Calculated properties

* Na<sub>2</sub>SICl<sub>3</sub>Br<sub>2</sub> (Fmm2): MACE-MPA-0+D3(BJ) (machine-learned potential) (remark: doubtful: it relaxed to a cell whose proportions differ from the given one's by over 8%) wavenumber of the lowest-lying optical phonon at the Brillouin zone centre (negative if imaginary) -50.04 1/cm
* orthorhombic CaZrO<sub>3</sub> (Pnma), Cl atom occupying an O lattice site, site 4c at 0.46 0.25 0.61: r2SCAN with HSE06 band edges (remark: further charges may be stable) (+1/0) charge transition level above the VBM 5.41 eV, (+1/0) charge transition level below the CBM 0.24 eV
* B2 ScAg (Pm-3m), no spin: r2SCAN meta-GGA formation energy per atom -0.27 eV/atom [experiment: ScAg (Pm-3m): formation enthalpy -52.5 kJ/mol]
* Ca<sub>3</sub>Mg<sub>2</sub>Pd<sub>3</sub> (P6<sub>3</sub>/mcm): r2SCAN meta-GGA interband contribution to ε<sub>2</sub> at 3 eV 6.0, interband contribution to ε<sub>2</sub> at 5 eV 3.3
* ordered CsNa<sub>0.5</sub>Li<sub>1.5</sub>As (Pm): r2SCAN+rVV10 energy separation between the two highest valence bands 0.17 eV
* Rb2Na2SeS (P4mm): HSE06 hybrid DFT theoretical direct gap E<sub>g</sub>^dir 3.23 eV, theoretical E<sub>g</sub>^SOC 3.07 eV
* V<sub>2</sub>RhPt<sub>8</sub> (C2/m): r2SCAN meta-GGA plasma frequency ω<sub>p</sub> 3.49 eV, rms electron group velocity at E<sub>F</sub> 2.67 ×10⁵ m/s, bulk resistivity × electron mean free path 12.2 ×10⁻¹⁶ Ω m², minimum unscreened plasma frequency 2.91 eV, maximum Drude plasma frequency 3.84 eV, ρλ along the most favorable axis 10.5 ×10⁻¹⁶ Ω m²
* PtAu2F8 (P21/c): r2SCAN meta-GGA average volume per atom 13.7 Å^3/atom
* Fe<sub>2</sub>Pt<sub>2</sub>Cu (C2/m): r2SCAN meta-GGA formation energy per atom -0.22 eV/atom
* O<sub>66.67</sub>Si<sub>33.33</sub> glass, Bi atom occupying a Si site, mean over sites, Fermi level at the valence band's top, against rhombohedral Bi and Si: r2SCAN meta-GGA (remark: the same calculation in HSE06 failed its lab check; a learned potential made the glass) defect formation energy (q = +1) 6.38 eV, defect formation energy (q = 0) 7.19 eV, defect formation energy (q = -1) 9.24 eV, defect formation energy (q = -2) 15.93 eV
* C<sub>10</sub>H<sub>12</sub>N<sub>4</sub>O<sub>5</sub>S<sub>2</sub>Zn (C2/c): r2SCAN+rVV10 hole eff. mass (a direction) 5.1 m_0, hole effective mass perpendicular to the ab plane 30 m_0, hole mass along the b-axis 40 m_0
* Pu<sub>2</sub>CuSi<sub>2</sub> (C2/m): r2SCAN meta-GGA Pu-6d N(E<sub>F</sub>) per eV per Pu atom 0.26, Pu-5f N(E<sub>F</sub>) per eV per Pu atom 1.22, Cu-3d N(E<sub>F</sub>) per eV per Cu atom 0.063, Si-3p N(E<sub>F</sub>) per eV per Si atom 0.15
* Ca<sub>2</sub>Pt<sub>2</sub>Zn<sub>3</sub> (C2/m): r2SCAN meta-GGA principal EFG component V<sub>zz</sub> at the Ca site -3.12 ×10²¹ V/m², Ca quadrupolar asymmetry parameter η<sub>Q</sub> 0.44, magnitude of the Ca quadrupole coupling constant 3.08 MHz, Ca NQR frequency ν<sub>NQR</sub> (highest line) 0.647 MHz
* ordered Ba<sub>0.25</sub>Sr<sub>0.75</sub>Al<sub>2</sub> (R3m): r2SCAN meta-GGA principal EFG component V<sub>zz</sub> at the Ba site -0.52 ×10²¹ V/m², Ba quadrupolar asymmetry parameter η<sub>Q</sub> 0.00, magnitude of the Ba quadrupole coupling constant 2.98 MHz, Ba NQR frequency ν<sub>NQR</sub> (highest line) 1.49 MHz
* CsPbCdCl<sub>5</sub> (C2/c): r2SCAN+rVV10 principal EFG component V<sub>zz</sub> at the Cs site 6.67 ×10²¹ V/m², Cs quadrupolar asymmetry parameter η<sub>Q</sub> 0.06, magnitude of the Cs quadrupole coupling constant 0.553 MHz, Cs NQR frequency ν<sub>NQR</sub> (highest line) 0.118 MHz, principal EFG component V<sub>zz</sub> at the Pb site -21.0 ×10²¹ V/m², Pb quadrupolar asymmetry parameter η<sub>Q</sub> 0.19
* MgHf<sub>3</sub>N<sub>4</sub> (Pm-3m), wavelength: 633, thickness: 10: r2SCAN, for the best-conducting or the mean polarisation lowest plasmon energy (best-conducting or mean polarization) 2.74 eV